At the r²SCAN+rVV10 level, Cs2CeScSe4 (space group P-3m1) shows a net moment of 0.1 μB per atom.

According to r2SCAN, AgPS3 (space group Immm) has a volume of 24 Å³ per atom. Experiment gives AgPS3 (C2/m) a volume of 21.13 Å³/atom (diffraction).

According to r2SCAN, CaMgSnF6 (space group P312) (remark: signs depend on the cell's orientation) has a second-harmonic coefficient (d22) of -0.56 pm/V.

According to r2SCAN, SrCaGa3 (space group Cmcm) has a bulk modulus of 45 GPa.